r²SCAN+rVV10 predicts that C₈H₄Cu₃N₇ (C2/c) has an energy above hull of 265 meV/atom, a cohesive energy of 5.16 eV/atom and a density of 2.71 g/cm³.

DFT-r2SCAN predicts that Cs₂CdO₂ (I4/mmm) (on the lattice of Rb2CdO2) has a mean distance to the nearest neighbour of 2.314 Å and a mean distance from the Cs site to its 5 nearest neighbours of 2.930 Å.

DFT-r2SCAN gives the Sn 3d core level of chalcopyrite ZnSnAs2 (I-42d) (reference: white tin, in space group 141) a binding energy from the valence band top of 485.63 eV, a binding energy shift of 0.73 eV, an initial state part of the shift of 0.18 eV and a screening part of the shift of 0.55 eV.

revTPSS predicts that linnaeite (cobalt(II,III) sulfide) has a formation energy of -0.39 eV per atom. As measured, it has a formation enthalpy of -347.5 kJ/mol (linnaeite, 298 K).

DFT-r2SCAN gives the (211) SmRh surface (Pm3̄m) a work function of 3.00 eV.

r²SCAN + spin-orbit coupling predicts that holes in Sc4C3 (I-43d) (remark: The undoped crystal's own electrons and holes change the coefficient by 10 μV/K or more up to 10¹⁸ per cm³ at 600 K and up to 10¹⁹ at 900 K, and the second set's often at heavier doping and lower temperature too. Those values hang on the gap, and on giving electrons and holes the same relaxation time. r2SCAN usually makes a gap too narrow. HSE06 gives these bands a gap of 1.01 eV) has a Seebeck coefficient at 600 K (doping 1e+18 per cm³) of 476 μV/K, a Seebeck coefficient at 600 K (doping 1e+19 per cm³) of 302 μV/K, a Seebeck coefficient at 600 K (doping 1e+20 per cm³) of 131 μV/K and a Seebeck coefficient at 600 K (doping 1e+21 per cm³) of 41 μV/K.

DFT-r2SCAN predicts that BaMg3Pt2 (C2/m) has an absorption of a small sphere in water (400 to 700 nm) of 28 μm²/μm³ and an absorption of a small sphere in water (700 to 1350 nm) of 4.9 μm²/μm³.

r²SCAN+rVV10 predicts that Cs₂RbLaCl₆ (C2/m) has a distance to the next valence band of 0.00 eV.

r²SCAN+rVV10 predicts that NaTa₂Te₄ (C2/m) has a quadrupole coupling size (Ta) of 871 MHz and a highest NQR line (Ta) of 179 MHz.

DFT-r2SCAN predicts that Zr₂FeGe₂ (P4/mbm) has a states at the Fermi level of 0.32 per eV per atom.

DFT-r2SCAN predicts that Y2MgIrO6 (R3) has a mean Bader charge (Y) of 2.24 e, a mean Bader charge (Mg) of 1.76 e, a mean Bader charge (Ir) of 1.71 e and a mean Bader charge (O) of -1.32 e.

DFT-r2SCAN predicts that Ca2RhZn6 (P-3m1) has a states at the Fermi level per eV per atom of its element (Ca 3d) of 0.43, a states at the Fermi level per eV per atom of its element (Rh 4d) of 0.44 and a states at the Fermi level per eV per atom of its element (Zn 3d) of 0.008.

r²SCAN+rVV10 gives Na₃PaU₂Te₆ (C2/m) a mean Bader charge (Na) of 0.85 e, a mean Bader charge (Pa) of 1.79 e, a mean Bader charge (U) of 1.63 e and a mean Bader charge (Te) of -1.27 e.

DFT-PBEsol predicts that NbIrCo (P6₃/mmc) (+2.4% uniaxial strain along [11-20]) has a lowest optical phonon at the zone centre (negative if imaginary) of 89.59 cm⁻¹.

r²SCAN+rVV10+SOC gives PbBi₂Po₄ (R3̄m) (remark: doubtful: it includes the strain energy of another functional's geometry) a formation energy of -0.10 eV per atom.

r²SCAN+rVV10 gives amorphous Se₆₅Te₂₈As₇ (remark: a learned potential made the glass; its conductivities tend to be high) a Cahill-Pohl minimum thermal conductivity at 300 K of 0.24 W/(m K), a Cahill-Pohl minimum thermal conductivity at high temperature of 0.24 W/(m K), a longitudinal speed of sound of 2.09 km/s and a transverse speed of sound of 1.12 km/s.

DFT-r2SCAN predicts that a random solid solution of Ba₃V₀.₇Nb₁.₃O₈ (R3̄m) has a mean nearest neighbour distances (V–O) of 1.71 Å and a mean nearest neighbour distances (Nb–O) of 1.85 Å.

DFT-r2SCAN gives Fe₂VAl (P4/mmm) a mean Bader charge (Fe) of -1.44 e, a mean Bader charge (V) of 1.00 e and a mean Bader charge (Al) of 1.89 e.

DFT-r2SCAN gives ZrWIr₆ (P6̄m2) an interband ε2 (0.5 eV) of 37, an interband ε2 (0.75 eV) of 34, an interband ε2 (1 eV) of 29, an interband ε2 (1.25 eV) of 33, an interband ε2 (1.5 eV) of 30 and an interband ε2 (2 eV) of 33.

DFT-HSE06 predicts that monoclinic ferric niobate (P2/c) has a sizes of the largest moments within atomic spheres (Fe) of 4.03 μB and a sizes of the largest moments within atomic spheres (O) of 0.14 μB.

r²SCAN+rVV10 gives CsSmMnSe₃ (Cmcm) (at 300 K) a lattice thermal conductivity within one 100 nm grain (a) of 1.8 W/(m K), a lattice thermal conductivity within one 100 nm grain (b) of 0.47 W/(m K) and a lattice thermal conductivity within one 100 nm grain (c) of 1.1 W/(m K).

r²SCAN with HSE06 band edges gives Cl incorporated on the O sublattice (Cl_O) in Bi₂MgO₄ (C2/m) (site 4i at 0.38 0 0.55) a unpaired electrons (charge +1) of 0.00, a unpaired electrons (charge 0) of 1 and a unpaired electrons (charge -1) of 0.00.

DFT-r2SCAN gives Ca₂SiS₄ (calcium thiosilicate) (Pnma) an energy above hull of 0.0 meV/atom, a cohesive energy of 4.72 eV/atom and a density of 2.27 g/cm³.

r²SCAN+rVV10 gives CsCuPaTe₄ (P2₁/m) a mean Bader charge (Cs) of 0.76 e, a mean Bader charge (Cu) of 0.13 e, a mean Bader charge (Pa) of 1.86 e and a mean Bader charge (Te) of -0.69 e.

r²SCAN+D3(BJ) gives CaTiCl₅ (C2/c) a magnetic moment of 0.14 μB per atom.

DFT-r2SCAN predicts that MgScGaS₄ (Imma) (on the lattice of MgScInS4) has a mean distance to the nearest neighbour of 2.442 Å and a mean distance from the Ga site to its 4 nearest neighbours of 2.375 Å.

HSEsol gives CdSn₂F₉ (P1̄) a volume of 17.0 Å³ per atom.

r²SCAN+rVV10 predicts that ordered FeSe₀.₅S₀.₅ (P4mm) has a distance to the next valence band of its spin of 0.64 eV.

r²SCAN with HSE06 band edges gives N incorporated on the O sublattice (N_O) in Li₂Pt(IO₃)₆ (P3) (site 3d at 0.53 0.39 0.32, in equilibrium with the phases into which the crystal would decompose) a formation energy with Fermi level in mid gap of 4.42 eV.

DFT-r2SCAN predicts that MgNi₂Ga (P4/mmm) has a field gradient Vzz (Mg) of 0.25 ×10²¹ V/m², a field gradient's asymmetry (Mg) of 0.00, a quadrupole coupling size (Mg) of 1.22 MHz, a highest NQR line (Mg) of 0.365 MHz, a field gradient Vzz (Ni) of -0.88 ×10²¹ V/m² and a field gradient's asymmetry (Ni) of 0.00.

DFT-r2SCAN gives a random solid solution of Ru₀.₇₅Ir₀.₂₅O₂ (P4₂/mnm) a mean sizes of spin moments in atomic spheres (Ir) of 0.19 μB and a mean sizes of spin moments in atomic spheres (Ru) of 0.65 μB.

DFT-r2SCAN predicts that delafossite CuInO2 (R-3m) has a volume of 13.7 Å³ per atom. Experimentally, CuInO2 (R-3m) has a volume of 13.60 Å³/atom (diffraction).